According to SevenNet-l3i5 (machine-learned potential), Fe$_2$ErSi$_2$ (space group I4/mmm) (+2% (001) biaxial strain) has a volume of 15.1 Å³ per atom. According to DFT (r2SCAN), NbTa$_2$Ge (space group Cmcm) has a volume of 17.5 Å³ per atom. At the DFT (r2SCAN) level, LiY8Cu3P4O8 (space group Aem2) shows a volume of 15.3 Å³ per atom. According to DFT (r2SCAN), AlIr$_2$Sc$_4$ (space group R-3m) has a volume of 19.2 Å³ per atom. At the HISS level, GaAlY$_2$O$_6$ (space group P2$_1$/c) shows a volume of 10.4 Å³ per atom. Measurements on SnSrO3 (Pnma) find a volume of 13.07 Å³/atom (diffraction). According to hybrid DFT (HSE06), SnSrO$_3$ (space group Cmcm) has a volume of 13.2 Å³ per atom. According to r2SCAN+rVV10, GaAlSb2 (space group I-42d) has a volume of 28.8 Å³ per atom. At the optB86b-vdW level, Al$_5$CoTa (space group P4/mmm) shows a volume of 15.3 Å³ per atom.